{"formula": "Mn2CoO6", "sg": "C2/m", "case": "nanosheet, 1 layer thick", "xc": "r2SCAN meta-GGA", "remark": "not the ground state", "maximum atom-resolved spin moment [Bohr magnetons]": 2.688}
{"formula": "Pb6S3SeTe2", "sg": "C2/m", "case": "shear strain of +3.6% between the [010] and [100] directions", "xc": "PET-OMat-S (machine-learned potential)", "lowest zone-center optical phonon frequency (negative if imaginary) [cm^-1]": -37.28}
{"formula": "SrZr(PO4)2", "sg": "P-1", "case": "Li on Sr's site", "xc": "r²SCAN with HSE06 band edges", "remark": "further charges may be stable", "unpaired electron number in the q = 0 state": 1, "unpaired electron number in the q = -1 state": 0.00}
{"formula": "BaCaCdAg", "sg": "Amm2", "xc": "PET-OMAD-S (machine-learned potential)", "lowest zone-center optical phonon frequency (negative if imaginary) [cm^-1]": 67.65}
{"formula": "Ra4Nb3VO12", "sg": "Im-3m", "xc": "HSE06 hybrid DFT", "computed band gap [eV]": 0.0}
{"formula": "Na2PdO3", "sg": "C2/m", "case": "(001) surface plane, top layer a half-occupied layer of Na, then 3 O, from the bulk band edges", "xc": "HSE06 hybrid DFT", "remark": "The ionisation energy lies outside the usual range, so it may be wrong", "conduction band minimum below the vacuum level [eV]": -0.2}
{"formula": "Fe3Co", "sg": "Cmmm", "xc": "r2SCAN meta-GGA", "bare intraband plasma frequency ħω_p [eV]": 6.35, "minimum principal-axis bare plasma energy ħω_p,min [eV]": 6.26, "energy of the lowest plasmon mode [eV]": 7.05, "plasmonic figure of merit −ε′/ε″ at 633 nm": 0.05, "solar energy absorption of an opaque layer [%]": 38, "visible light transmission (VLT) through a 10 nm film [%]": 23}
{"formula": "Rh2AuGa2", "sg": "P4/mbm", "xc": "r2SCAN meta-GGA", "bulk modulus B [GPa]": 182}
{"formula": "Sb4As2Se3", "sg": "C2/m", "xc": "r²SCAN+rVV10", "bulk modulus B [GPa]": 33}
{"formula": "InSe(0001) (P6_3/mmc)/cubic Si(111) heterostructure", "xc": "r²SCAN+rVV10 with HSE06 band edges", "valence band offset of InSe with respect to Si [eV]": 0.876, "conduction band offset of InSe with respect to Si [eV]": 0.882}
{"formula": "Sb4Se3", "sg": "R-3m", "xc": "r²SCAN+rVV10", "volume per atom [A^3/atom]": 28}
{"formula": "BiAtCl4", "sg": "C2/c", "xc": "r²SCAN+rVV10", "ΔEf [eV per atom]": -0.9}
{"formula": "TbIrSi3", "sg": "I4mm", "xc": "r2SCAN meta-GGA", "5d-projected electron count per Tb site in the occupied bands": 2.2, "band center ε_5d − EF of occupied Tb states [eV]": -3.55, "5d-projected electron count per Ir site in the occupied bands": 8.1, "band center ε_5d − EF of occupied Ir states [eV]": -4.15, "3p-projected electron count per Si site in the occupied bands": 2.7, "band center ε_3p − EF of occupied Si states [eV]": -4.53}
{"formula": "ordered AgIn0.5Ga0.5Te2", "sg": "I-4", "case": "vacant Ag site (Va(Ag)), 2a position with (x, y, z) = (0, 0, 0)", "xc": "HSE06 hybrid DFT", "(0/-1) acceptor level above the valence band [eV]": 0.04, "(0/-1) acceptor level below the conduction band [eV]": 1.09}
{"formula": "beta-ZnP2", "sg": "P2_1/c", "case": "Na interstitial (Na(i))", "xc": "the study of a defect (r²SCAN, against HSE06's band edges)", "energy of formation of the defect with the Fermi energy at the gap centre, in the growth limit that favours it [eV]": 0.83}
{"formula": "Cs2MnNbSe4", "sg": "Fddd", "xc": "r²SCAN+rVV10", "opposite-spin valence band edge below the VBM [eV]": 1.08, "opposite-spin conduction band edge above the CBM [eV]": 0.53}
{"formula": "Ag2CuSbSe4", "sg": "I-42m", "case": "on the lattice of Ag2CuSbS4", "xc": "rMS-RPBEl", "computed band gap [eV]": 0.0}
{"formula": "AgMg2AlSe4", "sg": "I-42m", "case": "Mg-site Cr (Cr(Mg))", "xc": "r²SCAN+rVV10 with HSE06 band edges", "photoluminescence linewidth at 300 K for recombination of a conduction-band electron with the defect in charge state +1 [eV]": 0.32}
{"formula": "Ca5(BO3)3F", "sg": "Cm", "xc": "DFT (PBEsol)", "cell parameter a [Å]": 8.091, "lattice parameter b [Å]": 15.992, "c [Å]": 3.514, "β [°]": 100.61, "lab value": "a = 8.129, b = 16.051, c = 3.539 Å (diffraction structure determination, on the paper's own axes)"}
{"formula": "BaSr3Au", "sg": "Pm-3m", "xc": "r2SCAN meta-GGA", "Ba 5d contribution to N(EF) in states per eV per Ba atom": 1.44, "Sr 4d contribution to N(EF) in states per eV per Sr atom": 0.59, "Au 5d contribution to N(EF) in states per eV per Au atom": 0.027}
{"formula": "C12H16CaCl2N4O4", "sg": "C2/c", "xc": "r²SCAN+rVV10", "H–Cl nearest-neighbor distance [Å]": 2.18, "Ca–O nearest-neighbor distance [Å]": 2.26}
{"formula": "PrY3S6", "sg": "P2_1/m", "case": "T/K = 600", "xc": "r2SCAN meta-GGA", "cutoff frequency for 50% of the phonon heat transport in 100 nm grains [cm^-1]": 60, "cutoff frequency for 90% of the phonon heat transport in 100 nm grains [cm^-1]": 135}
{"formula": "LiMgPb2", "sg": "P4/mmm", "xc": "r2SCAN meta-GGA", "wavelength of the dip in reflectivity [nm]": 400, "reflectance at the dip [%]": 26}
{"formula": "MnCoAl2", "sg": "Fm-3m", "case": "neutral vacant Co site (Va(Co)), 32-atom cell, μi = μi(pure element)", "xc": "GAM", "remark": "doubtful: it includes the strain energy of another functional's geometry", "energy of formation [eV]": 3.1}
{"formula": "Ba4Sr4Ca4H5F19", "sg": "C2", "case": "(314) surface plane", "xc": "r2SCAN meta-GGA", "specific surface energy [J/m2]": 0.6}
{"formula": "Y3NiN", "sg": "Cmcm", "xc": "r2SCAN meta-GGA", "E_hull [meV per atom]": 108, "energy of cohesion [eV per atom]": 5.19, "mass density [g cm⁻³]": 5.62}
{"formula": "double perovskite La2CuRhO6", "xc": "HSE06 hybrid DFT", "largest unsigned sphere-projected magnetic moment among copper sites [Bohr magnetons]": 0.96, "largest unsigned sphere-projected magnetic moment among rhodium sites [Bohr magnetons]": 0.20, "largest unsigned sphere-projected magnetic moment among oxygen sites [Bohr magnetons]": 0.15}
{"formula": "CsBaI3", "sg": "Pnma", "case": "(001) surface plane", "xc": "r²SCAN+rVV10", "specific surface energy [J/m2]": 0.2}
{"formula": "ScAuZn", "sg": "Immm", "xc": "r2SCAN meta-GGA", "D(EF) [per eV per atom]": 0.42}
{"formula": "Bi2SiO5", "sg": "Cmc2_1", "xc": "r2SCAN meta-GGA", "electron Fröhlich coupling constant": 2.45, "electron polaron binding energy [meV]": 122, "polaron effective mass m*p (electron) [mₑ]": 0.83, "valence-band Fröhlich constant": 4.48, "binding energy E_pol of a hole polaron [meV]": 232, "average LO phonon energy [meV]": 48}
{"formula": "AgRhS2", "sg": "R3m", "xc": "r2SCAN meta-GGA", "mh (∥ ab) [mₑ]": 1.6, "hole mass parallel to the c-axis [mₑ]": 1.5}
{"formula": "In2Ta3Cl9", "sg": "C2/m", "xc": "r²SCAN+rVV10", "E_hull [meV per atom]": 0.0, "energy of cohesion [eV per atom]": 4.43, "mass density [g cm⁻³]": 5.24, "formation energy per atom including spin-orbit coupling [eV per atom]": -1.417}